Compound & Symmetry & System & measured & Theory & Remark & net magnetization [Bohr magnetons per atom] \\
\hline
Hf5Co4Zn & P4/mmm & (110) surface, 6.7 Å film & - & HISS & - & 0.2 \\
γ′-Ni$_{3}$Al & Pm-3m & - & net moment = 0.0563 μB/atom (at a low temperature) & DFT-r2SCAN & - & 0.2 \\
L12-ordered Ni$_{3}$Co & - & - & Co0.25Ni0.75 (alloy, fcc, Fm-3m): saturation moment per atom = 0.876 μB (298 K) & HISS & - & 1.0 \\
Fe4Ni5Pt4 & I4/m & - & - & DFT-r2SCAN & - & 1.4 \\
NiVO$_{4}$ & Cmcm & - & - & DFT-HSE06 & - & 0.2 \\
CePtGe & Pmmn & - & - & DFT-r2SCAN & - & 0.1 \\
kalininite (ZnCr$_{2}$S$_{4}$) & - & - & saturation moment per atom = 0.8571 μB (single crystal, in a saturating field, 1.5 K, pulsed-field magnetisation) & MS2 & in its own antiferromagnetic order & 0.0 \\
Cu$_{8}$SiS$_{6}$ & Pmn2$_{1}$ & - & - & DFT-r2SCAN & - & 0.0 \\
Ba14SrCa & P4/mmm & - & - & DFT-r2SCAN & - & 0.0 \\
GeO2 & Pa-3 & - & - & DFT-r2SCAN & - & 0.0 \\
NaLiS & Pnma & - & - & r2SCAN+rVV10 & - & 0.0 \\
Ti$_{4}$VNi$_{3}$ & P4/mmm & - & - & DFT-r2SCAN & - & 0.0 \\
Ce$_{3}$FeSn & Pm-3m & - & - & DFT-PBEsol & - & 0.2 \\
SrFePuO$_{6}$ & P-31c & - & - & r2SCAN+U & - & 0.7 \\
Ba$_{3}$In$_{2}$P$_{4}$ & C2/c & - & - & DFT-r2SCAN & - & 0.0 \\
Fe3Pt & I4/mmm & (100) surface, 3.7 Å film & - & HISS & doubtful: the run may have ended in a false, metastable or unconverged electronic or spin state & 2.6 \\
Sr4LaMn5O13 & P2/m & - & - & r2SCAN+U & - & 0.5 \\
KNiP$_{3}$O$_{9}$ & R3 & - & - & r2SCAN+U & - & 0.1 \\
Hf$_{2}$FeAl$_{3}$ & P6$_{3}$/mmc & - & - & DFT-r2SCAN & - & 0.0 \\
Mn6GeSn & Pm-3 & - & - & DFT-r2SCAN & - & 2.8 \\
Ba$_{2}$IrGa & R3m & - & - & rev-vdW-DF2 & - & 0.0 \\
NiGaAl & F-43m & on the lattice of CuGaAl & - & DFT-r2SCAN & - & 0.0 \\
Ga$_{2}$GeTe & I-42d & - & - & r2SCAN+rVV10 & - & 0.0 \\
SmNiSb$_{2}$ & P4/nmm & - & - & DFT-r2SCAN & 4f moments left out & 0.0 \\
SnGe2Sb3 & C2/m & - & - & optB86b-vdW & - & 0.0 \\
MgTiN$_{2}$ & R-3m & - & - & SCAN & - & 0.0 \\
Li$_{4}$MnI$_{6}$F & F-43m & - & - & r2SCAN+U+rVV10 & - & 0.3 \\
murdochite-type Ni$_{6}$MnO$_{8}$ & - & - & - & r2SCAN+U & the magnetic order is undecided & 0.2 \\
LiY$_{2}$RuO$_{6}$ & P2$_{1}$/c & - & - & AM05 & not the ground state & 0.3 \\
Ba$_{2}$YCu$_{3}$O$_{7}$ & Pmmm & - & - & B3LYP & - & 0.0 \\
Ga$_{12}$TeS$_{11}$ & P31m & - & - & HSE06+D3 & - & 0.0 \\
Y$_{2}$FeNi$_{3}$P$_{4}$ & P-4m2 & - & - & DFT-r2SCAN & - & 0.0 \\